Calculated properties

Formula & Symmetry & System & Theory & Average volume per atom [Å^3/atom] & measured \\
\hline
Bi2 Pb2 S1 Te4 & P-3m1 & - & r2SCAN+rVV10 & 32.8 & - \\
Cu2 Nb1 & P6/mmm & - & BLYP & 14.2 & - \\
C9H12Cl2N4 & P-1 & - & r2SCAN+rVV10 & 9.8 & - \\
Hg2 Sb2 Zn1 & P3m1 & -0.5% equibiaxial strain in (0001) & DFT (PBEsol) & 25.0 & - \\
Ni2.25Pd0.75B & Pnma & disordered solid solution & DFT (r2SCAN) & 10.1 & - \\
Al1 Co1 Si1 & P4/nmm & - & SOGGA11 & 13.8 & - \\
Ag4 Co1 S3 & Pc & spin polarization neglected & r2SCAN+rVV10 & 18.2 & - \\
MgHgTe2 & R3m & - & r2SCANh & 34.4 & - \\
AgCu3Ga3 & I4mm & - & DFT (PBEsol) & 14.0 & - \\
Al2 Si2 Sr1 & Pnma & - & DFT (r2SCAN) & 22.2 & - \\
Au4 Ga3 Ge1 La2 & P-4m2 & - & DFT (r2SCAN) & 20.9 & - \\
KTlCdSiS4 & I222 & - & DFT (r2SCAN) & 24.5 & - \\
As1 Fe1 & P4/nmm & - & DFT (r2SCAN) & 21.1 & As1 Fe1 (Pnma): volume 13.81 Å³/atom (diffraction) \\
CaFe2Al2B & P4/mmm & - & DFT (r2SCAN) & 15.1 & - \\
Ag2 Au3 & C2/m & under an applied pressure of 4 GPa & hybrid DFT (HSE06) & 17.1 & - \\
Ca4 S5 Sc1 & I4/mmm & - & DFT (r2SCAN) & 21.8 & - \\
CsLi2Bi & Pmmn & - & DFT (r2SCAN) & 33.8 & - \\
Au5 Fe1 Mn1 Pt1 & Pmm2 & - & hybrid DFT (HSE06) & 16.8 & - \\
Ni2 Pt1 Te6 & R-3 & - & DFT (r2SCAN) & 24.2 & - \\
Cu2 Ta1 W3 & Cmmm & ε_[010] = -3%, uniaxial & PET-MAD-S 1.6 (machine-learned potential) & 14.7 & - \\
Br1 Cu6 I5 & P3m1 & - & r2SCAN+rVV10 & 25.4 & - \\
Ni3 Pd2 Pt1 & P-1 & - & DFT (r2SCAN) & 13.0 & - \\
Se1 Zn1 & P63mc & ε_[11-20] = -1.6%, uniaxial & Stillinger-Weber (force field) & 22.6 & unstrained Se1 Zn1 (F-43m): volume 22.55 Å³/atom (diffraction) \\
Al1 As2 Ba1 O8 & P-3m1 & - & SCAN+rVV10 & 14.6 & - \\
I3 La4 Si4 & C2/m & - & r2SCAN+rVV10 & 29.5 & - \\
Bi-IV & Cmce & - & r2SCAN+rVV10 & 31.7 & Bi (R-3m): volume 35.38 Å³/atom (diffraction) \\
Bi1 In1 O3 & Pnma & - & DFT (r2SCAN) & 13.7 & volume 13.99 Å³/atom (diffraction) \\
Rh1 S3 V1 & R-3 & - & r2SCAN+rVV10 & 16.7 & - \\
La12 Sc1 Sn3 & P4/mmm & - & DFT (r2SCAN) & 32.7 & - \\
Ga1 P1 & - & - & HSE06+D3 & 19.7 & volume 20.24 Å³/atom (diffraction) \\
Ge1 O5 Ru2 & Pmn21 & - & DFT (r2SCAN) & 10.3 & - \\
Al1 Pt2 Zn1 & P4/mmm & - & optB88-vdW & 14.7 & - \\